DFT results

PBEsol+DMFT gives CaCoAgSi2 in I-4m2, tetragonal (using the CaCoCuSi2 cell parameters) an electronic heat capacity coefficient γ of 13.340 mJ/(mol K²). DFT-r2SCAN predicts that Ta2VAu2 in I4/mmm, tetragonal has an energy above hull of 18 meV/atom, a cohesive energy of 5.63 eV/atom, a states at Fermi level of 0.69 per eV per atom, an unenhanced Sommerfeld coefficient of 8.15 mJ/(mol K²), a density of 16.08 g/cm³ and a formation energy with spin-orbit coupling of -0.168 eV/atom. PBEsol+DMFT gives LaRuIrAsSi in P4mm, tetragonal (SL with (m, n) = (1, 1)) an electronic heat capacity coefficient γ of 4.020 mJ/(mol K²). DFT-r2SCAN gives Sr4Zn6F19 in I23, cubic a vibrational entropy (50 K) of 64 J/(mol K), a vibrational entropy (100 K) of 241 J/(mol K), a vibrational entropy (200 K) of 577 J/(mol K), a vibrational entropy (298 K) of 826 J/(mol K), a vibrational entropy (600 K) of 1305 J/(mol K) and a vibrational entropy (1000 K) of 1668 J/(mol K). PBEsol+DMFT predicts that MoZn2Al in P4/mmm has an electronic heat capacity coefficient γ of 7.804 mJ/(mol K²). DFT-r2SCAN gives Ti4ZnC2As in P-6m2 an energy above hull of 104 meV/atom, a cohesive energy of 5.59 eV/atom, a states at Fermi level of 0.71 per eV per atom, an unenhanced Sommerfeld coefficient of 13.44 mJ/(mol K²) and a density of 5.47 g/cm³. DFT-r2SCAN predicts that FeAgZn2 in P4/mmm has an energy above hull of 52 meV/atom, a cohesive energy of 2.61 eV/atom, a states at Fermi level of 0.40 per eV per atom, an unenhanced Sommerfeld coefficient of 3.76 mJ/(mol K²) and a density of 8.66 g/cm³. r2SCAN+rVV10 predicts that amorphous Sb0.36Te0.26Ge0.24S0.14 (remark: a learned potential made the glass) has a vibrational entropy at 300 K of 5.27 k_B per atom and a zero-point energy of 23.5 meV/atom. DFT-r2SCAN gives CaLaPd4Al2 in P-6m2 an energy above hull of 30 meV/atom, a cohesive energy of 4.55 eV/atom, a states at Fermi level of 0.50 per eV per atom, an unenhanced Sommerfeld coefficient of 9.44 mJ/(mol K²) and a density of 6.78 g/cm³. DFT-r2SCAN predicts that TlPTeO5 in P-1, triclinic has an isochoric heat capacity (50 K) of 44.0 J/(mol K), an isochoric heat capacity (100 K) of 76.8 J/(mol K), an isochoric heat capacity (200 K) of 118.4 J/(mol K), an isochoric heat capacity (298 K) of 144.0 J/(mol K), an isochoric heat capacity (600 K) of 179.2 J/(mol K) and an isochoric heat capacity (1000 K) of 191.2 J/(mol K). DFT-r2SCAN gives olivine-type LiInGeO4 an isochoric heat capacity (50 K) of 18.2 J/(mol K), an isochoric heat capacity (100 K) of 53.9 J/(mol K), an isochoric heat capacity (200 K) of 104.3 J/(mol K), an isochoric heat capacity (298 K) of 131.6 J/(mol K), an isochoric heat capacity (600 K) of 160.3 J/(mol K) and an isochoric heat capacity (1000 K) of 169.4 J/(mol K). r2SCAN, harmonic, at constant volume predicts that GaSnO(BO3) in Pnma, orthorhombic has a harmonic heat capacity at 298 K by r2SCAN of 118.3 J/(mol K). DFT-r2SCAN predicts that CaYPt2P2 in P-3m1, trigonal has an energy above hull of 1 meV/atom, a cohesive energy of 5.46 eV/atom, a states at Fermi level of 0.17 per eV per atom, an unenhanced Sommerfeld coefficient of 2.46 mJ/(mol K²), a density of 8.26 g/cm³ and a formation energy with spin-orbit coupling of -1.389 eV/atom. DFT-r2SCAN predicts that Mo5N6 in P63/mcm has an energy above hull of 0.0 meV/atom, a cohesive energy of 5.77 eV/atom, a states at Fermi level of 0.08 per eV per atom, an unenhanced Sommerfeld coefficient of 2.2 mJ/(mol K²) and a density of 8.17 g/cm³. DFT-r2SCAN gives Li3NbO4 in P2/c a vibrational entropy (50 K) of 4.0 J/(mol K), a vibrational entropy (100 K) of 22.4 J/(mol K), a vibrational entropy (200 K) of 79.2 J/(mol K), a vibrational entropy (298 K) of 132.8 J/(mol K), a vibrational entropy (600 K) of 251.2 J/(mol K) and a vibrational entropy (1000 K) of 348.0 J/(mol K). DFT-r2SCAN predicts that Mg2MnPt9 in P4/mmm, tetragonal has an energy above hull of 0.0 meV/atom, a cohesive energy of 5.41 eV/atom, a states at Fermi level of 0.79 per eV per atom, an unenhanced Sommerfeld coefficient of 22.4 mJ/(mol K²), a density of 17.06 g/cm³ and a formation energy with spin-orbit coupling of -0.562 eV/atom. DFT-r2SCAN predicts that ZrTaRu2 in Fm-3m, cubic has an energy above hull of 57 meV/atom, a cohesive energy of 7.08 eV/atom, a states at Fermi level of 0.74 per eV per atom, an unenhanced Sommerfeld coefficient of 6.96 mJ/(mol K²), a density of 11.98 g/cm³ and a formation energy with spin-orbit coupling of -0.523 eV/atom. DFT-r2SCAN predicts that YCo2Ge2 in I4/mmm, tetragonal has an isochoric heat capacity (50 K) of 27.5 J/(mol K), an isochoric heat capacity (100 K) of 71.0 J/(mol K), an isochoric heat capacity (200 K) of 105.5 J/(mol K), an isochoric heat capacity (298 K) of 115.5 J/(mol K), an isochoric heat capacity (600 K) of 122.5 J/(mol K) and an isochoric heat capacity (1000 K) of 124.0 J/(mol K). PBEsol+DMFT predicts that IrCo2RuSi4 in Pmmm, orthorhombic has an electronic heat capacity coefficient γ of 11.688 mJ/(mol K²). DFT-r2SCAN predicts that FeSi in Pm-3m, cubic (P = 6 GPa) has a mean linear thermal expansion coefficient at 300 K of 7.388 10⁻⁶/K, a mean Grüneisen parameter at 300 K of 1.938, a heat capacity at constant pressure at 300 K of 41.38 J/(mol K) and an entropy at 298.15 K of 35.08 J/(mol K). In experiments on FeSi (P213) at ambient pressure, the linear thermal expansion coefficient is 15.7 10⁻⁶/K (polycrystal, 273 K, dilatometry), the heat capacity is 11.4 cal/(mol K) (298 K) and the standard entropy is 44.7 J/(mol K) (298.15 K). DFT-r2SCAN predicts that Cu5Ag4 in I4/mmm has an energy above hull of 47 meV/atom, a cohesive energy of 3.39 eV/atom, a states at Fermi level of 0.29 per eV per atom, an unenhanced Sommerfeld coefficient of 6.21 mJ/(mol K²) and a density of 9.83 g/cm³. r2SCAN, harmonic, at constant volume gives Ba4Hf3O10 in I4/mmm, tetragonal a harmonic heat capacity at 298 K by r2SCAN of 357 J/(mol K). PBEsol+DMFT gives MoCo3 (1 0 0) in Pmmn, orthorhombic (4.0 Å slab) an electronic heat capacity coefficient γ of 34.332 mJ/(mol K²). r2SCAN+U+rVV10 predicts that HgCrCl3 in R-3, rhombohedral has an energy above hull of 78 meV/atom, a states at Fermi level of 0.16 per eV per atom, an unenhanced Sommerfeld coefficient of 1.90 mJ/(mol K²), a density of 4.47 g/cm³ and a formation energy with spin-orbit coupling of -1.048 eV/atom. PBEsol+DMFT predicts that Mg2RhAu (1 1 0) in Fm-3m, cubic (4.5 Å slab) has an electronic heat capacity coefficient γ of 3.484 mJ/(mol K²). PBEsol+DMFT predicts that CoRu5Ni6Cu3 in P31m has an electronic heat capacity coefficient γ of 60.81 mJ/(mol K²). DFT-r2SCAN gives NiPdPtGa in F-43m an energy above hull of 69 meV/atom, a cohesive energy of 4.73 eV/atom, a states at Fermi level of 0.60 per eV per atom, an unenhanced Sommerfeld coefficient of 5.68 mJ/(mol K²), a density of 13.12 g/cm³ and a formation energy with spin-orbit coupling of -0.400 eV/atom. DFT-r2SCAN gives UCoAs2 in P4/nmm an energy above hull of 0.0 meV/atom, a cohesive energy of 4.70 eV/atom, a states at Fermi level of 0.56 per eV per atom, an unenhanced Sommerfeld coefficient of 5.32 mJ/(mol K²), a density of 10.23 g/cm³ and a formation energy with spin-orbit coupling of -0.724 eV/atom. DFT-r2SCAN predicts that filled skutterudite ThFe4P12 has an isochoric heat capacity (50 K) of 29 J/(mol K), an isochoric heat capacity (100 K) of 116 J/(mol K), an isochoric heat capacity (200 K) of 279 J/(mol K), an isochoric heat capacity (298 K) of 347 J/(mol K), an isochoric heat capacity (600 K) of 403 J/(mol K) and an isochoric heat capacity (1000 K) of 416 J/(mol K). PBEsol+DMFT predicts that NaTi2O4 in Imm2, orthorhombic has an electronic heat capacity coefficient γ of 3.241 mJ/(mol K²). DFT-r2SCAN gives Nb5Si3 in I4/mcm, tetragonal a vibrational entropy (50 K) of 8.8 J/(mol K), a vibrational entropy (100 K) of 48.0 J/(mol K), a vibrational entropy (200 K) of 135.2 J/(mol K), a vibrational entropy (298 K) of 201.6 J/(mol K), a vibrational entropy (600 K) of 332.0 J/(mol K) and a vibrational entropy (1000 K) of 432.0 J/(mol K). DFT-r2SCAN gives La2Ni3Ge5 in Ibam, orthorhombic an energy above hull of 10 meV/atom, a cohesive energy of 4.81 eV/atom, a states at Fermi level of 0.35 per eV per atom, an unenhanced Sommerfeld coefficient of 8.3 mJ/(mol K²) and a density of 7.69 g/cm³.